Computed values

RbLaBeSe3 (Cmcm) by HSE06 -> calculated bandgap 3.08 eV
KPb2UBr8 (P2/m) by HSE06 -> calculated bandgap 2.20 eV
Na2CaGeCl6 (R3), at 0.5 GPa by r2SCAN -> calculated bandgap 4.39 eV
Tl2Cu2SnS4 (Ibam) by BLYP -> calculated bandgap 0.48 eV [measured: band gap = 1.4 eV (powder)]